When Na2ZnSbH (space group P21/m) is calculated with DFT (r2SCAN), the energy above hull is 20 meV/atom, the cohesive energy is 2.07 eV/atom, the density is 3.51 g/cm³ and the formation energy with spin-orbit coupling is -0.370 eV/atom.

We ran r2SCAN+rVV10 on LaZnGeBr (space group R-3m) and found that its energy above hull is 53 meV/atom, its cohesive energy is 4.02 eV/atom and its density is 5.56 g/cm³.

We ran DFT (r2SCAN) on Y2CuInS4 (yttrium copper indium sulfide) (space group Cmcm, No. 63) and found that its energy above hull is 50 meV/atom, its cohesive energy is 4.93 eV/atom and its density is 4.42 g/cm³.

When CsMoP2O7 (space group P21/c, No. 14) is calculated with r2SCAN+U (remark: One compound that might be among its lowest competing phases, Cs3Mo5O4(P2O7)3 (from the Materials Project, space group P31c, with 78 atoms in its primitive cell), went uncalculated, so the energy above the hull may be too low), the energy above hull is 0.0 meV/atom.

We ran r2SCAN+rVV10 on C4H10Cl2NOP (space group P21/c, No. 14) and found that its energy above hull is 101 meV/atom, its cohesive energy is 4.04 eV/atom and its density is 1.54 g/cm³.

We ran r2SCAN+rVV10 on La6CoCl10 (space group P-1) and found that its energy above hull is 44 meV/atom, its cohesive energy is 4.84 eV/atom and its density is 4.24 g/cm³.

When Na2ThTeO6 (space group R-3, No. 148) is calculated with DFT (r2SCAN), the energy above hull is 40 meV/atom, the cohesive energy is 5.05 eV/atom, the density is 6.10 g/cm³ and the formation energy with spin-orbit coupling is -2.304 eV/atom.

When Mg4ReN5 (magnesium rhenium nitride) (space group I4, No. 79) is calculated with DFT (r2SCAN), the energy above hull is 52 meV/atom, the cohesive energy is 4.61 eV/atom, the density is 5.74 g/cm³ and the formation energy with spin-orbit coupling is -0.774 eV/atom.

When Cu6GaO8Cl (space group Fm-3m, No. 225) is calculated with DFT (r2SCAN), the energy above hull is 0.0 meV/atom, the cohesive energy is 4.10 eV/atom and the density is 5.65 g/cm³.

When C10H14O (space group Cmc21, No. 36) is calculated with r2SCAN+rVV10, the energy above hull is 91 meV/atom, the cohesive energy is 4.70 eV/atom and the density is 1.36 g/cm³.

When BaYbFe4O7 (barium ytterbium iron oxide) (space group P21, No. 4) is calculated with r2SCAN+U (remark: One compound that might be among its lowest competing phases, Yb4Fe9O17 (structure by analogy, space group C2, with 30 atoms in its primitive cell), went uncalculated, so the energy above the hull may be too low), the energy above hull is 30 meV/atom.

We ran r2SCAN+U+rVV10 on K3MnIn3Br8 (space group R-3m) and found that its energy above hull is 61 meV/atom and its density is 3.52 g/cm³.

When Na2Hg(HF2)F4 (space group Pnnm, No. 58) is calculated with DFT (r2SCAN), the energy above hull is 40 meV/atom, the cohesive energy is 3.08 eV/atom, the density is 4.53 g/cm³ and the formation energy with spin-orbit coupling is -2.065 eV/atom.

When K3CeP2S8 (space group P21/c, No. 14) is calculated with r2SCAN+rVV10, the energy above hull is 0.0 meV/atom, the cohesive energy is 4.03 eV/atom and the density is 2.65 g/cm³.

When Rb3Ce2BiSe6 (rubidium cerium bismuth selenide) (space group C2/m, No. 12) is calculated with r2SCAN+rVV10, the energy above hull is 0.0 meV/atom, the cohesive energy is 4.15 eV/atom, the density is 5.19 g/cm³ and the formation energy with spin-orbit coupling is -1.622 eV/atom.

When NaIn(BF4)2 (space group P-3) is calculated with DFT (r2SCAN), the energy above hull is 8 meV/atom, the cohesive energy is 4.85 eV/atom and the density is 2.90 g/cm³.